DFT results

According to r2SCAN meta-GGA, Zr2Al3C4 in P6_3/mmc has a ΔH_f of -0.61 eV per atom. At the r2SCAN meta-GGA level, CaHo3Ni4B16 in I4mm shows an electrical resistivity due to phonon scattering at 300 K in the direction of highest conductivity, calculated with r²SCAN of 35.52 micro-ohm cm, a maximum-to-minimum directional resistivity ratio from the r²SCAN functional of 1.12, an electrical resistivity due to phonon scattering at 77 K, calculated with Ziman's formula and the r2SCAN functional of 2.65 micro-ohm cm, a relative temperature coefficient of the electron-phonon resistivity, d(ln ρ)/dT, at 300 K of 0.499 % per K, an electron transport lifetime τ_tr at 300 K (Drude model, r2SCAN) of 28.0 fs and a r2SCAN plasma frequency of 2.14 eV. According to r2SCAN+U+rVV10, cobalt pyroborate in P-1 has a theoretical density of 4.20 g/cc and a formation energy ΔE_cp relative to the most competing phases of 29 meV atom⁻¹. In experiments on K (Im-3m) at ambient pressure, the volume is 75.62 Å³/atom (diffraction). According to DFT (PBEsol), potassium in Im-3m (at 6 GPa) has a cell volume per atom of 40.2 Å^3/atom.